Calculations on GaSb, doped with 10^19.4 cm⁻³ Zn, grown at 500 °C with anion share 0.65 with HSE (33% exact exchange) with PBEsol spin-orbit shift yield a thermal ionisation energy of the acceptor of 0.0106 eV.
Calculations on ordered AlAs$_{0.5}$P$_{0.5}$ in P4/mmm (1 + 1 superlattice) with DFT (PBE) yield a density of states within about 0.4 eV of the Fermi energy of 0.344 states/eV per atom.
With DFT (PBE), we obtain for Cd3HgSe2S2 in Pm an enthalpy of mixing ΔH$_{mix}$ from the Pm end members Cd$_3$HgSe$_4$ and Cd$_3$HgS$_4$ of 4.055 meV/atom.
With hybrid DFT (HSE06), we obtain for antifluorite Mg2Ge in Fm-3m a calculated minimum vertical band gap of 1.769 eV. Experiment gives it a smallest direct gap of 1.64 eV (antifluorite, E0 transition at k = 0, tentative assignment, electroreflectance).
Calculations on UNS in P4/nmm (compare: unasked) with DFT-LDA yield a calculated E$_g$ (LDA) of 0.00 eV.
With DFT (r2SCAN), we obtain for AlFr₃Cl₆ in No. 167 an optical dielectric constant calculated with r2SCAN of 2.50.
Calculations on LiBC in P6$_3$/mmc (at 3 GPa) with DFT (PBEsol) (remark: without LO-TO splitting) yield an ω$_{max}$(Γ) of 1198 cm^-1. In experiments on LiBC (hexagonal, alternating B-C layers, P63/mmc) at ambient pressure, the highest zone-centre phonon is 1167 cm⁻¹ (single crystal, polarized Raman backscattering).
Calculations on A-site-ordered perovskite YCu3Mn4O12 in Im-3 with DFT (r2SCAN) yield a magnetization M of 0.5 μB/atom. Experimentally, YCu3Mn4O12 (Im-3) has a saturation moment per atom of 0.47 μB (distorted perovskite, NaMn7O12 type, 4.2 K, magnetisation isotherms).
With DFT (PBEsol), we obtain for Hf$_2$CAs in P6$_3$/mmc a ratio of the resistivity along the least conductive direction to that along the most conductive of 1.58, a minimum eigenvalue of the electron-phonon resistivity tensor ρ$_e$-ph at 300 K of 33.67 μΩ cm, a resistivity of a square wire of width 8 nm at 300 K of 46.4 μΩ cm, a Drude scattering time τ at 300 K of 6.6 fs, a plasma frequency (PBEsol) of 4.39 eV and a ρ$_{ph}$(77 K) from Ziman's resistivity formula of 5.10 μΩ cm.
Calculations on La2SiCl2 in R-3m with hybrid DFT (HSE06) yield a calculated smallest direct gap of 0.83 eV.
With optB88-vdW, we obtain for YTl in R-3m a V/N of 27 Å³/atom. Measurements on YTl (Pm-3m) find a volume of 26.39 Å³/atom (diffraction).
With r2SCAN+rVV10, we obtain for PdSi5P4 in I-4 a V/N of 18 Å³/atom.
With r2SCAN+D3, we obtain for TaAs$_2$S$_2$ in R3m a V/N of 21 Å³/atom.
Calculations on loellingite FeAs$_2$ (-3% uniaxial strain along [100]) with PET-MAD-S 1.6 (machine-learned potential) yield an elastic strain energy of 12.43 meV/atom and a uniaxial normal stress (compression negative) of -8.783 GPa.
With r2SCAN+rVV10, we obtain for Sb$_3$AsO$_6$ in P-1 a ΔH$_f$ of -1.4 eV per atom.
Calculations on rutile GeO$_2$ (started as Pnnm) with PBEsol on HSE06 bands + spin-orbit coupling yield a μ$_n$ (directional avg., T = 300 K) of 398.5 cm² V⁻¹ s⁻¹, a μ$_n$ (⊥ c, T = 300 K) of 349.3 cm² V⁻¹ s⁻¹ and a mobility of electrons parallel to the c axis at T = 300 K of 496.8 cm² V⁻¹ s⁻¹.